Calculated properties

orthorhombic BeTe (Cmc21)
functional: PET-OMAD-S (machine-learned potential)
mean linear thermal expansion coefficient at 300 K: 6.387 10⁻⁶/K
mean Grüneisen parameter at 300 K: 0.734
heat capacity at constant pressure at 300 K: 41.26 J/(mol K)
entropy at 298.15 K: 52.94 J/(mol K)
measured: BeTe (F-43m): linear thermal expansion coefficient 7.66 10⁻⁶/K (300 K, handbook value)